{"compound": "Bi3ScS6", "space_group": "No. 11", "system": "absolute temperature 300 K", "method": "r2SCAN+rVV10", "lattice thermal conductivity (a) [W/(m K)]": 0.55, "lattice thermal conductivity (b) [W/(m K)]": 1.3, "lattice thermal conductivity (c) [W/(m K)]": 0.69}
{"compound": "orthorhombic barium silicide", "system": "absolute temperature 300 K", "method": "r²SCAN", "lattice thermal conductivity [W/(m K)]": 1.4, "isotopically pure lattice thermal conductivity [W/(m K)]": 1.4, "lattice thermal conductivity in 100 nm grains [W/(m K)]": 0.98, "lattice thermal diffusivity [mm²/s]": 1.1, "isochoric heat capacity [MJ/(m³ K)]": 1.28, "heat capacity weighted anharmonic linewidth percent of frequency": 2.4, "measured": "thermal conductivity = 1.6 W/(m K) (polycrystal, 295 K)"}
{"compound": "TiVO3", "space_group": "R-3", "system": "at 300 K", "method": "r2SCAN+U", "lattice thermal conductivity [W/(m K)]": 16, "isotopically pure lattice thermal conductivity [W/(m K)]": 16, "lattice thermal conductivity in 100 nm grains [W/(m K)]": 9.1, "lattice thermal diffusivity [mm²/s]": 5.3, "isochoric heat capacity [MJ/(m³ K)]": 2.98, "heat capacity weighted anharmonic linewidth percent of frequency": 1.3}
{"compound": "holmium thiophosphate", "space_group": "No. 142", "system": "absolute temperature 600 K", "method": "r²SCAN", "lattice thermal conductivity (a) [W/(m K)]": 0.79, "lattice thermal conductivity (b) [W/(m K)]": 0.79, "lattice thermal conductivity (c) [W/(m K)]": 0.86}
{"compound": "ZrGeSeS3", "space_group": "No. 36", "system": "absolute temperature 300 K", "method": "r2SCAN+rVV10", "lattice thermal conductivity [W/(m K)]": 9.8, "isotopically pure lattice thermal conductivity [W/(m K)]": 10, "lattice thermal conductivity in 100 nm grains [W/(m K)]": 6.0, "lattice thermal diffusivity [mm²/s]": 5.9, "isochoric heat capacity [MJ/(m³ K)]": 1.67, "heat capacity weighted anharmonic linewidth percent of frequency": 0.80}
{"compound": "CsMnP", "space_group": "P4/nmm", "system": "at 600 K", "method": "r2SCAN+rVV10", "lattice thermal conductivity (a) [W/(m K)]": 2.3, "lattice thermal conductivity (b) [W/(m K)]": 2.3, "lattice thermal conductivity (c) [W/(m K)]": 0.58}
{"compound": "Sr3SnSe4", "space_group": "Pmm2", "system": "at 300 K", "method": "r2SCAN+rVV10", "lattice thermal conductivity [W/(m K)]": 3.1, "isotopically pure lattice thermal conductivity [W/(m K)]": 3.2, "lattice thermal conductivity in 100 nm grains [W/(m K)]": 2.6, "lattice thermal diffusivity [mm²/s]": 2.3, "isochoric heat capacity [MJ/(m³ K)]": 1.35, "heat capacity weighted anharmonic linewidth percent of frequency": 3.0}
{"compound": "NaNbSeS", "space_group": "No. 186", "system": "absolute temperature 600 K", "method": "r²SCAN", "lattice thermal conductivity (a) [W/(m K)]": 6.5, "lattice thermal conductivity (b) [W/(m K)]": 6.5, "lattice thermal conductivity (c) [W/(m K)]": 1.5}
{"compound": "PbAl2O4", "space_group": "Ama2", "system": "at 600 K", "method": "r²SCAN", "lattice thermal conductivity (a) [W/(m K)]": 1.4, "lattice thermal conductivity (b) [W/(m K)]": 1.8, "lattice thermal conductivity (c) [W/(m K)]": 1.2}
{"compound": "Na5Al(PO4)2F2", "space_group": "P-3", "system": "at 300 K", "method": "r²SCAN", "lattice thermal conductivity [W/(m K)]": 1.3, "isotopically pure lattice thermal conductivity [W/(m K)]": 1.3, "lattice thermal conductivity in 100 nm grains [W/(m K)]": 1.3, "lattice thermal diffusivity [mm²/s]": 0.50, "isochoric heat capacity [MJ/(m³ K)]": 2.63, "heat capacity weighted anharmonic linewidth percent of frequency": 4.8}
{"compound": "SrRh2(SeO3)4", "space_group": "No. 10", "system": "absolute temperature 600 K", "method": "r²SCAN", "lattice thermal conductivity (a) [W/(m K)]": 2.2, "lattice thermal conductivity (b) [W/(m K)]": 3.1, "lattice thermal conductivity (c) [W/(m K)]": 2.1}
{"compound": "cadmium monoxide", "space_group": "No. 140", "system": "absolute temperature 300 K", "method": "r²SCAN", "lattice thermal conductivity (a) [W/(m K)]": 6.7, "lattice thermal conductivity (b) [W/(m K)]": 6.7, "lattice thermal conductivity (c) [W/(m K)]": 11}
{"compound": "SmBi2O4Br", "space_group": "No. 123", "system": "absolute temperature 600 K", "method": "r²SCAN", "lattice thermal conductivity (a) [W/(m K)]": 4.3, "lattice thermal conductivity (b) [W/(m K)]": 4.3, "lattice thermal conductivity (c) [W/(m K)]": 0.80}
{"compound": "KNdPdO3", "space_group": "No. 12", "system": "absolute temperature 300 K", "method": "r²SCAN", "lattice thermal conductivity [W/(m K)]": 4.2, "isotopically pure lattice thermal conductivity [W/(m K)]": 4.3, "lattice thermal conductivity in 100 nm grains [W/(m K)]": 2.8, "lattice thermal diffusivity [mm²/s]": 1.9, "isochoric heat capacity [MJ/(m³ K)]": 2.25, "heat capacity weighted anharmonic linewidth percent of frequency": 3.9}
{"compound": "LiBaBi", "space_group": "No. 194", "system": "absolute temperature 600 K", "method": "r2SCAN+rVV10", "lattice thermal conductivity (a) [W/(m K)]": 1.4, "lattice thermal conductivity (b) [W/(m K)]": 1.4, "lattice thermal conductivity (c) [W/(m K)]": 1.1}
{"compound": "ZnS", "space_group": "P3m1", "system": "at 600 K", "method": "r²SCAN", "lattice thermal conductivity [W/(m K)]": 11, "isotopically pure lattice thermal conductivity [W/(m K)]": 11, "lattice thermal conductivity in 100 nm grains [W/(m K)]": 5.8, "lattice thermal diffusivity [mm²/s]": 5.3, "isochoric heat capacity [MJ/(m³ K)]": 2.06, "heat capacity weighted anharmonic linewidth percent of frequency": 4.1}
{"compound": "Ta3Ge", "space_group": "No. 86", "system": "absolute temperature 300 K", "method": "r²SCAN", "remark": "metallic, and in good metals electrons carry most of the heat; the lattice part leaves out scattering by electrons, so may be too high", "lattice thermal conductivity (a) [W/(m K)]": 6.6, "lattice thermal conductivity (b) [W/(m K)]": 6.6, "lattice thermal conductivity (c) [W/(m K)]": 8.0}
{"compound": "SrSiO3", "space_group": "Pna21", "system": "at 600 K", "method": "r²SCAN", "lattice thermal conductivity (a) [W/(m K)]": 2.2, "lattice thermal conductivity (b) [W/(m K)]": 1.2, "lattice thermal conductivity (c) [W/(m K)]": 2.6}
{"compound": "Sr6CoRu2O12", "space_group": "No. 12", "system": "absolute temperature 600 K", "method": "r2SCAN+U", "lattice thermal conductivity [W/(m K)]": 1.7, "isotopically pure lattice thermal conductivity [W/(m K)]": 1.7, "lattice thermal conductivity in 100 nm grains [W/(m K)]": 1.5, "lattice thermal diffusivity [mm²/s]": 0.60, "isochoric heat capacity [MJ/(m³ K)]": 2.85, "heat capacity weighted anharmonic linewidth percent of frequency": 7.6}
{"compound": "Sr4BiPO", "space_group": "No. 107", "system": "absolute temperature 300 K", "method": "r2SCAN+rVV10", "lattice thermal conductivity [W/(m K)]": 1.5, "isotopically pure lattice thermal conductivity [W/(m K)]": 1.5, "lattice thermal conductivity in 100 nm grains [W/(m K)]": 1.1, "lattice thermal diffusivity [mm²/s]": 1.1, "isochoric heat capacity [MJ/(m³ K)]": 1.35, "heat capacity weighted anharmonic linewidth percent of frequency": 4.4}
{"compound": "BeAs2", "space_group": "C2/c", "system": "at 600 K", "method": "r²SCAN", "lattice thermal conductivity (a) [W/(m K)]": 20, "lattice thermal conductivity (b) [W/(m K)]": 20, "lattice thermal conductivity (c) [W/(m K)]": 18}
{"compound": "SrGa2P2", "space_group": "No. 166", "system": "absolute temperature 300 K", "method": "r²SCAN", "lattice thermal conductivity [W/(m K)]": 11, "isotopically pure lattice thermal conductivity [W/(m K)]": 11, "lattice thermal conductivity in 100 nm grains [W/(m K)]": 6.8, "lattice thermal diffusivity [mm²/s]": 6.5, "isochoric heat capacity [MJ/(m³ K)]": 1.70, "heat capacity weighted anharmonic linewidth percent of frequency": 1.1}
{"compound": "magnesium monoxide", "space_group": "No. 166", "system": "absolute temperature 300 K", "method": "r²SCAN", "lattice thermal conductivity [W/(m K)]": 21, "isotopically pure lattice thermal conductivity [W/(m K)]": 22, "lattice thermal conductivity in 100 nm grains [W/(m K)]": 16, "lattice thermal diffusivity [mm²/s]": 6.3, "isochoric heat capacity [MJ/(m³ K)]": 3.28, "heat capacity weighted anharmonic linewidth percent of frequency": 1.1, "measured": "MgO (Fm-3m): thermal conductivity = 37.7 W/(m K) (298 K)"}
{"compound": "Mg3Nb2O8", "space_group": "No. 12", "system": "absolute temperature 300 K", "method": "r²SCAN", "lattice thermal conductivity (a) [W/(m K)]": 11, "lattice thermal conductivity (b) [W/(m K)]": 11, "lattice thermal conductivity (c) [W/(m K)]": 10}
{"compound": "SrMgGe", "space_group": "No. 129", "system": "absolute temperature 600 K", "method": "r²SCAN", "lattice thermal conductivity (a) [W/(m K)]": 2.4, "lattice thermal conductivity (b) [W/(m K)]": 2.4, "lattice thermal conductivity (c) [W/(m K)]": 1.9}
{"compound": "Cu2FeGeSe4", "space_group": "No. 121", "system": "absolute temperature 300 K", "method": "r²SCAN", "lattice thermal conductivity [W/(m K)]": 6.8, "isotopically pure lattice thermal conductivity [W/(m K)]": 6.9, "lattice thermal conductivity in 100 nm grains [W/(m K)]": 3.0, "lattice thermal diffusivity [mm²/s]": 3.8, "isochoric heat capacity [MJ/(m³ K)]": 1.81, "heat capacity weighted anharmonic linewidth percent of frequency": 1.9}
{"compound": "MgTi4(PO4)6", "space_group": "R-3", "system": "at 300 K", "method": "r²SCAN", "lattice thermal conductivity [W/(m K)]": 3.0, "isotopically pure lattice thermal conductivity [W/(m K)]": 3.0, "lattice thermal conductivity in 100 nm grains [W/(m K)]": 2.4, "lattice thermal diffusivity [mm²/s]": 1.4, "isochoric heat capacity [MJ/(m³ K)]": 2.13, "heat capacity weighted anharmonic linewidth percent of frequency": 2.7}
{"compound": "double perovskite Ca2FeOsO6", "space_group": "P21/c", "system": "at 300 K", "method": "r2SCAN+U", "lattice thermal conductivity [W/(m K)]": 5.5, "isotopically pure lattice thermal conductivity [W/(m K)]": 5.5, "lattice thermal conductivity in 100 nm grains [W/(m K)]": 4.0, "lattice thermal diffusivity [mm²/s]": 1.9, "isochoric heat capacity [MJ/(m³ K)]": 2.87, "heat capacity weighted anharmonic linewidth percent of frequency": 2.2}
{"compound": "dialuminum trisulfide", "space_group": "No. 9", "system": "absolute temperature 300 K", "method": "r²SCAN", "lattice thermal conductivity [W/(m K)]": 9.6, "isotopically pure lattice thermal conductivity [W/(m K)]": 9.7, "lattice thermal conductivity in 100 nm grains [W/(m K)]": 5.3, "lattice thermal diffusivity [mm²/s]": 6.1, "isochoric heat capacity [MJ/(m³ K)]": 1.58, "heat capacity weighted anharmonic linewidth percent of frequency": 0.84}
{"compound": "nickel(II) stannate", "space_group": "No. 161", "system": "absolute temperature 600 K", "method": "r2SCAN+U", "lattice thermal conductivity [W/(m K)]": 8.7, "isotopically pure lattice thermal conductivity [W/(m K)]": 8.8, "lattice thermal conductivity in 100 nm grains [W/(m K)]": 5.4, "lattice thermal diffusivity [mm²/s]": 2.5, "isochoric heat capacity [MJ/(m³ K)]": 3.49, "heat capacity weighted anharmonic linewidth percent of frequency": 2.7}
{"compound": "CaTaWO6", "space_group": "P42nm", "system": "at 600 K", "method": "r2SCAN+U", "lattice thermal conductivity [W/(m K)]": 3.4, "isotopically pure lattice thermal conductivity [W/(m K)]": 3.4, "lattice thermal conductivity in 100 nm grains [W/(m K)]": 2.8, "lattice thermal diffusivity [mm²/s]": 1.1, "isochoric heat capacity [MJ/(m³ K)]": 3.07, "heat capacity weighted anharmonic linewidth percent of frequency": 5.8}
{"compound": "MnGaNbO6", "space_group": "No. 102", "system": "absolute temperature 600 K", "method": "r2SCAN+U", "lattice thermal conductivity [W/(m K)]": 4.4, "isotopically pure lattice thermal conductivity [W/(m K)]": 4.5, "lattice thermal conductivity in 100 nm grains [W/(m K)]": 3.7, "lattice thermal diffusivity [mm²/s]": 1.2, "isochoric heat capacity [MJ/(m³ K)]": 3.68, "heat capacity weighted anharmonic linewidth percent of frequency": 5.2}